{"formula": "tetragonal Cs2 F4 Hg1", "sg": "I4/mmm, no. 139", "xc": "r2SCAN+rVV10", "V/N [Å³ per atom]": 22}
{"formula": "monoclinic Cu3 O8 Rh4", "sg": "C2/m, no. 12", "xc": "r2SCAN meta-GGA", "ρ [g/cm^3]": 6.52, "ΔE vs. competing phases [meV/atom]": 48, "E_coh per atom [eV/atom]": 4.53, "DOS at E_F [per eV per atom]": 0.41}
{"formula": "In5Sb", "sg": "Cmmm", "xc": "r2SCAN+rVV10", "V/N [Å³ per atom]": 26}
{"formula": "monoclinic Cd1 O5 Se2", "sg": "C2/c, no. 15", "xc": "r2SCAN meta-GGA", "V/N [Å³ per atom]": 15, "observed": "volume = 14.89 Å³/atom (298 K, diffraction)"}
{"formula": "orthorhombic Ga1 Mn4 Pt5", "sg": "Amm2, no. 38", "xc": "DFT (PBE)", "maximum atomic magnetic moment μ_max [μ_B]": 3.53, "magnetization [T]": 0.00, "magnitude of the spin polarization at the Fermi level [%]": 0.0, "energetic preference for ferromagnetism over the lowest-lying alternative ordering [meV per magnetic atom]": -212}
{"formula": "tetragonal ordered Ge0.75Si0.25", "sg": "P-4m2, no. 115", "xc": "SCAN", "theoretical minimum direct band gap [eV]": 0.840}
{"formula": "trigonal ordered Ta0.5Nb0.5C", "sg": "P-3m1, no. 164", "xc": "DFT (PBE)", "lowest zone-center optical phonon frequency (negative if imaginary) [1/cm]": 73.79}
{"formula": "AlCrO2(OH)2", "sg": "Pmc21", "xc": "DFT (PBE)", "ρ [g/cm^3]": 3.80, "ΔE vs. competing phases [meV/atom]": 21, "E_coh per atom [eV/atom]": 5.01}
{"formula": "EuHfN2", "sg": "Fd-3m", "xc": "r2SCAN meta-GGA", "shear elastic modulus [GPa]": 135, "tensile modulus [GPa]": 326}
{"formula": "hexagonal Hf6 Os1 Sb2", "sg": "P-62m, no. 189", "xc": "PET-MAD, quasi-harmonic to first order (on a structure that the potential relaxed and DFT didn't)", "average linear thermal expansion coefficient at 300 K (machine-learning potential) [ppm/°C]": 8.6, "axial thermal expansivity along a at T = 300 K using a machine-learned force field [ppm/°C]": 1.7, "linear thermal expansion coefficient along the b axis at 300 K from a machine-learned potential [ppm/°C]": 1.7, "thermal expansion coefficient along the c axis at 300 K from a machine-learned potential [ppm/°C]": 22.4}
{"formula": "rhombohedral Cd1 P2 S6 Sn1", "sg": "R-3, no. 148", "case": "free-standing 2D crystal, 2L", "xc": "PET-OMAD-S (machine-learned potential)", "remark": "doubtful: it includes the strain energy of another functional's geometry", "cleavage energy [J m⁻²]": 0.0}
{"formula": "monoclinic Br4 Cu1 Ga1", "sg": "P2/m, no. 10", "case": "free-standing 2D crystal, 3L", "xc": "PET-OMat-S+D3(BJ) (machine-learned potential)", "cleavage energy [J m⁻²]": 0.3}
{"formula": "K3Cu3P2", "sg": "Cmcm", "xc": "r2SCAN meta-GGA", "high-frequency dielectric constant": 6.40}
{"formula": "cubic Ni3 Si1", "sg": "Pm-3m, no. 221", "case": "[111] axis strained by +1.6%, remaining dimensions unchanged", "xc": "DFT (PBEsol)", "remark": "doubtful", "resistivity ρ at 300 K [uOhm cm]": 39, "observed": "unstrained Ni3 Si1 (Pm-3m): resistivity = 90 μΩ cm (295 K, upper end of the range 80–90 quoted in a review's table)"}
{"formula": "monoclinic Ge1 Hf5 N8", "sg": "Pm, no. 6", "xc": "DFT (PBE)", "isotropic shear modulus μ (Hill approximation) [GPa]": 45.08, "Hill-averaged Young's modulus [GPa]": 120.3, "ν_H": 0.334, "v_L (polycrystal) [km s⁻¹]": 4.698, "polycrystalline shear wave velocity [km s⁻¹]": 2.346}
{"formula": "rhombohedral LaAlO3", "sg": "R-3c, no. 167", "case": "under an applied pressure of 3 GPa", "xc": "DFT (PBEsol)", "ΔV/V_0 [%]": -1.470}